Simulation summary

## CaHgGe [P63/mmc]
HSE06 hybrid DFT results
remark: doubtful: it includes the strain energy of another functional's geometry
formation energy: -0.47 eV/atom

## Y<sub>4</sub>CoAl [F-43m]
r2SCAN meta-GGA results
electrons outside the atoms per formula unit: 0.26

## Ni<sub>2</sub>MnS<sub>6</sub> [C2/m]
r²SCAN+rVV10 shifted to the HSE06 gap results
calculated onset above band gap: 0.39 eV
onset of direct absorption at 10 per μm: 1.32 eV
direct absorption at 589 nm: 58 per μm
efficiency of an ideal solar cell 0.5 μm thick by direct absorption: 11.0 %

## MnZr6I12 [R-3]
r²SCAN+rVV10 results
energy above hull: 0.0 meV/atom
cohesive energy: 4.00 eV/atom
density: 5.51 g/cm³
formation energy with spin-orbit coupling: -0.998 eV/atom

## Hf3TiZn2 [P4mm]
r2SCAN meta-GGA results
elastic constant (C11): 194 GPa
elastic constant (C12): 60.3 GPa
elastic constant (C13): 99.2 GPa
elastic constant (C33): 158 GPa
elastic constant (C44): 112 GPa
elastic constant (C66): 43.3 GPa

## Cd<sub>2</sub>Ga<sub>3</sub>P<sub>3</sub>Se<sub>2</sub> [Imm2]
r²SCAN+rVV10 results
density: 4.96 g/cm³
energy above competing phases: 51 meV/atom
cohesive energy: 3.33 eV/atom

## Y<sub>3</sub>O<sub>3</sub>ClF<sub>2</sub> [P-3m1]
r²SCAN+rVV10 results
net magnetic moment: 0.00 μB/atom

## La<sub>3</sub>Pt<sub>4</sub>Zn<sub>4</sub> [Immm]
r2SCAN meta-GGA results
width of hyperbolic range: 0.00 eV
mean interband ε2 from 800 to 2500 nm: 44

## Li<sub>3</sub>CuTe<sub>2</sub> [Ibam]
r²SCAN with spin–orbit coupling results
r2SCAN gap with the coupling: 2.09 eV

## BaWF<sub>8</sub> [P2<sub>1</sub>/c]
r2SCAN meta-GGA results
density: 5.25 g/cm³
energy above competing phases: -20 meV/atom
cohesive energy: 5.00 eV/atom

## AlB2-type YB2 [P6/mmm]
WC results
volume: 11.8 Å³/atom
expt.: volume 12.12 Å³/atom (diffraction)

## K2PdTe3O12 [R-3m]
r2SCAN meta-GGA results
energy above hull: 0.0 meV/atom
cohesive energy: 3.77 eV/atom
density: 4.94 g/cm³
formation energy with spin-orbit coupling: -1.169 eV/atom

## PtCdBi [F-43m]
r²SCAN+rVV10 results
density: 12.35 g/cm³
energy above competing phases: 9 meV/atom
cohesive energy: 3.63 eV/atom
states at Fermi level: 0.33 per eV per atom

## hexagonal Hf₃Zr₃AlBi₂ [P-62m]
r2SCAN meta-GGA results
states at the Fermi level: 0.20 per eV per atom

## NaInTe<sub>2</sub> [I4/mcm]
r²SCAN+rVV10 results
remark: elastically unstable
density: 5.29 g/cm³

## CaYAgTeSe<sub>2</sub> [Cmcm]
HSE06 hybrid DFT results
calculated least direct gap: 1.61 eV
calculated band gap with spin-orbit coupling: 1.51 eV
calculated least direct gap with spin-orbit coupling: 1.51 eV

## Sc<sub>4</sub>NiBi<sub>2</sub> [I4/mcm]
r2SCAN meta-GGA results
wavelength (dip in reflectance): 480 nm
reflectance (dip in reflectance): 40 %

## CoMn<sub>3</sub>Ni<sub>4</sub> [P4/mmm], uniaxial ε_[110] = +2.4%, ε<sub>⊥</sub> = 0
MEAM (force field) results
remark: not the ground state
lowest optical phonon at the zone centre (negative if imaginary): 63.51 cm⁻¹

## Au<sub>2</sub>Al<sub>2</sub>SSe<sub>3</sub> [C2]
r2SCAN meta-GGA results
mean electron effective mass: 0.34 m_e

## Ru<sub>2</sub>B<sub>3</sub>C [Fmm2]
DFT-LDA results
formation energy: 0.04 eV/atom

## rhombohedral YRhF₆ [R-3]
r2SCAN meta-GGA results
calculated least direct gap: 2.60 eV

## Mg<sub>3</sub>NiO<sub>4</sub> [Cmmm]
r²SCAN+U results
highest phonon frequency: 677 cm-1
highest longitudinal phonon frequency at gamma: 675 cm-1
mean phonon frequency: 383 cm-1
Debye temperature of the mean phonon frequency: 735 K
widest phonon gap: 0 cm-1
zero point energy: 71.3 meV/atom

## SnSiGe2 [P3m1], at 1.5 GPa
r2SCAN meta-GGA results
change in volume: -2.162 %

## SnI<sub>2</sub> [P3m1]
DFT-LDA results
volume: 38.2 Å³/atom

## CaY<sub>2</sub>ZrO<sub>6</sub> [R3], Va<sub>Ca</sub>, at the chemical potential limit most favorable to the defect
r²SCAN with HSE06 band edges results
remark: further charges may be stable
formation energy with Fermi level at valence band top (charge +2): 1.90 eV
formation energy with Fermi level at valence band top (charge +1): 3.09 eV
formation energy with Fermi level at valence band top (charge 0): 4.53 eV
formation energy with Fermi level at valence band top (charge -1): 5.19 eV
formation energy with Fermi level at valence band top (charge -2): 6.95 eV

## CdZn<sub>2</sub>SeTe<sub>2</sub> [C222]
r2SCAN meta-GGA results
volume: 25.8 Å³/atom

## monoclinic AuCu₂AgDy₄Sr₄Te₆Se₆ [#6]
HSE06 hybrid DFT results
remark: 4f levels left out
calculated band gap: 1.12 eV

## CaB2S4 [Pbcn], at 300 K
r2SCAN meta-GGA results
lattice thermal conductivity within one 100 nm grain (a): 0.77 W/(m K)

## ScAlCO [P63mc], (10-10) surface, ending in half a plane of Al2O2 over ScC
r2SCAN meta-GGA results
surface energy: 1.63 J/m2

## K<sub>2</sub>NaPuCl<sub>6</sub> [P2<sub>1</sub>/c]
r²SCAN+U results
energy above hull: 23 meV/atom
density: 3.17 g/cm³

## SrCa<sub>2</sub>HgF<sub>8</sub> [Pmmm]
HSE06 hybrid DFT results
calculated band gap: 5.29 eV

## ScIn2SiS2 [C2/c], at 4 GPa
r2SCAN meta-GGA results
volume: 20.7 Å³/atom